Simulation summary

rVV10 run on HfZrSe2Te2 (P-3m1), -0.5% biaxial strain in the (0001) plane finished: cell volume per atom = 28 A^3/atom
HSE06 + spin-orbit coupling run on InP/InAs0.1875P0.8125 on InP(001) finished: conduction band offset E_c(InAs0.1875P0.8125) − E_c(InP) = -0.0827 eV, valence band offset E_v(InP) − E_v(InAs0.1875P0.8125) = -0.135 eV, computed E_g(InP) = 1.38 eV, computed E_g(InAs0.1875P0.8125) = 1.17 eV
bond-order (force field) run on wurtzite gallium(III) arsenide, +3% biaxial strain in the (11-20) plane finished: cell volume per atom = 24 A^3/atom [measured: unstrained GaAs (F-43m): volume = 22.59 Å³/atom (diffraction)]
DFT (PBEsol) run on Sr3RuFe2O9 (strontium ruthenium iron oxide) (P4/mmm) finished: cell volume per atom = 11 A^3/atom